- zirconium silicon sulfide in P4/nmm: vdW-DF3-opt2 K_0 136 GPa [experiment: bulk modulus 141 GPa (tetragonal PbFCl-type, high-pressure synchrotron XRD)]
- CrTc2C2 in P6_3/mmc: PBEsol K_0 365 GPa
- Ta2CrSi6 in C222: r²SCAN K_0 179 GPa
- MgZnBeTe3 in P3_1: r2SCAN+rVV10 K_0 49 GPa